First-principles data

formula; space group; case; functional; remark; result; expt.
monoclinic Rb4AgAuSb2; No. 12; -; r2SCAN+rVV10; -; volume 36.5 Å³/atom; -
trigonal HfSn3S3Se5; No. 156; -; HISS; -; calculated smallest direct gap 1.649 eV; -
MnFe15; Pm-3m; -; r2SCAN with spin–orbit coupling; -; orbital moments (spins along a, Mn) 0.003 μB; -
monoclinic Cu2Mg3Cl8; No. 12; -; r2SCAN+rVV10 shifted to the HSE06 gap; -; "refractive index at 589 nm (nearly perpendicular to the bc plane) 1.78; refractive index at 589 nm (at 4° from c) 1.81; refractive index at 589 nm (along b) 1.81"; -
3R beta-copper thiocyanate (10-10); No. 160; top layer CuSCN, then CuSCN; r²SCAN; -; "mean surface energy 0.26 J/m²; filled surface states above valence top 0.22 eV; empty surface states below conduction bottom 0.27 eV; mean tensile surface stress averaged over directions -0.5 N/m"; -
cryolite-type sodium yttrium chloride; -; -; r2SCAN+rVV10; -; volume 24.3 Å³/atom; volume 25.23 Å³/atom (293 K, diffraction)
orthorhombic CsAuTe; No. 51; -; r2SCAN+rVV10; -; "density 6.48 g/cm³; energy above competing phases -65 meV/atom; cohesive energy 3.14 eV/atom"; -
BaAu2P4; Fddd; -; r²SCAN; -; "electronic permittivity 11.3; ionic permittivity 8.39; refractive index 3.37; birefringence 0.738; reflectance below the gap 0.294; electronic polarisability 30.2 Å³ per formula unit"; -
tetragonal Ni2IrPdSi2; No. 99; -; r²SCAN; -; "colour CIELAB (L*) 76; colour CIELAB (a*) 1; colour CIELAB (b*) 1; colour CIELAB (C*) 2"; -
Tb2Rh3Si5; C2/c; -; r²SCAN; -; "elastic constant (C11) 241 GPa; elastic constant (C12) 142 GPa; elastic constant (C13) 103 GPa; elastic constant (C22) 251 GPa; elastic constant (C23) 104 GPa; elastic constant (C33) 238 GPa"; -
tetragonal W3Fe5; No. 123; at 1.5 GPa; GGA-PBEsol; -; lowest optical phonon at the zone centre (negative if imaginary) 82.64 cm⁻¹; -
monoclinic La3Rh2Ge4; No. 12; -; r²SCAN; -; "interband ε2 (0.5 eV) 50; interband ε2 (0.75 eV) 33; interband ε2 (1 eV) 26; interband ε2 (1.25 eV) 25; interband ε2 (1.5 eV) 19; interband ε2 (2 eV) 13"; -
hexagonal Cs2NaAs; No. 194; -; r2SCAN+rVV10 shifted to the HSE06 gap; -; "calculated onset above band gap 0.32 eV; onset of direct absorption at 10 per μm 1.87 eV; direct absorption at 589 nm 34 per μm; efficiency of an ideal solar cell 0.5 μm thick by direct absorption 22.4 %"; -
monoclinic BaSrPd2Ag; No. 5; -; vdW-DF-cx; doubtful: it includes the strain energy of another functional's geometry; energy of mixing from Sr2Pd2Ag and Ba2Pd2Ag in the Immm structure 4.358 meV/atom; -
monoclinic HfO2; P21/c; W on Hf's site next to Zr on Hf's site; HSE; -; "binding energy (positive if they attract) (W_Hf(+2) + Zr_Hf(0) → W_Hf–Zr_Hf(+2)) 0.02 eV; binding energy (positive if they attract) (W_Hf(+1) + Zr_Hf(0) → W_Hf–Zr_Hf(+1)) 0.01 eV; binding energy (positive if they attract) (W_Hf(0) + Zr_Hf(0) → W_Hf–Zr_Hf(0)) 0.01 eV; binding energy (positive if they attract) (W_Hf(-1) + Zr_Hf(0) → W_Hf–Zr_Hf(-1)) -0.29 eV"; -
tetragonal Mn4FeRh5; No. 123; -; r²SCAN; -; bulk modulus 190 GPa; -